First-principles data

* CoO2H (Pmn21): r²SCAN+rVV10 density 5.65 g/cm³, energy above competing phases -23 meV/atom, cohesive energy 4.54 eV/atom [lab value: CoO2H (R-3m): density = 4.72 g/cm³]
* Tl2TmNa (Fm-3m): GGA-PBEsol rise of pressure for each kelvin at fixed volume and 300 K by PBEsol 2.54 MPa/K, adiabatic warming under pressure at 300 K by PBEsol 10.6 K/GPa
* LiNa2Sb (Cmcm): GGA-PBE volume 27.2 Å³ per atom
* Ni2ScSi2 (I4/mmm): r²SCAN formation energy -0.81 eV per atom
* SrRbI3 (R-3c): r²SCAN+rVV10 density 3.83 g/cm³, energy above competing phases 48 meV/atom, cohesive energy 3.25 eV/atom
* 10^17 cm⁻³ Zn-doped InP from growth at 900 °C and anion share 0: VASP (PBEsol with hybrid band edges) (remark: in holes, at the solubility limit) log10 of the doping limit per cm³ 18.29
* Ti3NiN4 (P21/m): r²SCAN (remark: the magnetic order is undecided) net magnetic moment 0.00 μB per atom
* MgBe2N2 (P-3m1): PET-MAD-S 1.6 (machine-learned potential) volume 7.6 Å³ per atom [lab value: volume = 7.70 Å³/atom (diffraction)]
* ZnMn3O4 (P63mc): r²SCAN+U net magnetic moment 0.00 μB per atom
* Ta3K2O4F9 (P-6m2): r²SCAN volume 14.8 Å³ per atom
* LaB6 (Pm-3m), under 5 GPa pressure: r²SCAN volume 10.0 Å³ per atom [lab value: LaB6 (Pm-3m) at ambient pressure: volume = 10.26 Å³/atom (diffraction)]
* CuAgS4 (P2/m): r²SCAN+rVV10 density 4.64 g/cm³, energy above competing phases 19 meV/atom, cohesive energy 3.40 eV/atom, states at Fermi level 0.42 per eV per atom
* Ga2In2AsSb3 (P1), titanium on the gallium site (Ti_Ga) (next to 4 Sb), 1/8 substitution: r²SCAN lattice constant a 4.434 Å, lattice constant b 7.662 Å, lattice constant c 7.626 Å, mean distance from the doped site to its 4 nearest neighbours 2.706 Å, change in volume per atom 0.641 %
* Gd2ZrPt2 (R-3): r²SCAN bulk modulus 91 GPa
* Ir3Pt (Pm-3m): PET-OMAD-S (machine-learned potential) bulk modulus 326 GPa
* KBOS (Ima2): r²SCAN+rVV10 energy above competing phases 83 meV/atom
* Al3PAsSb (P3m1): PBE+D3 hole mass (harmonic mean over directions) 0.248 m_e
* YRuSn2 (Cmcm), wavelength: 633, thickness: 10: GGA-PBEsol chroma C* 4, share of sunlight that a flat surface absorbs 48 %, transmittance of daylight through a film 10 nm thick 21 %, width of the hyperbolic range of photon energy 0.00 eV, contrast of the reflectance between polarisations at 633 nm 7 points, mean absorption of a small sphere in water from 400 to 700 nm 12.4 μm² per μm³
* Pd2TlO4 (I41/a): GGA-PBE formation energy -0.54 eV per atom
* HfSSe (P3m1): PBE0@PBE calculated band gap 1.97 eV
* K4P3H7 (R3): G₀W₀@r²SCAN least direct gap by G0W0 from r2SCAN 5.27 eV, excess of the least direct gap over the band gap by G0W0 from r2SCAN 0.00 eV
* Bi2YO4I (P4/mmm): r²SCAN density 7.83 g/cm³, energy above competing phases -58 meV/atom, cohesive energy 4.76 eV/atom
* Rb2SBr6 (Fm-3m): r²SCAN with spin-orbit coupling valley splitting of the valence edge in r2SCAN 0.000 meV
* TaSr3LiO6 (R-3c): HSE static dielectric constant 23.0